Computed values

According to r²SCAN, Ni5Pt6Al (C2/m) has a computed Eg (with SOC) of 0.00 eV.
At the r2SCAN+rVV10 level, CaSb2 (Pnma) shows a computed Eg (with SOC) of 0.00 eV. In the lab, CaSb2 (P21/m) shows a band gap of 0 eV (a metal, no gap).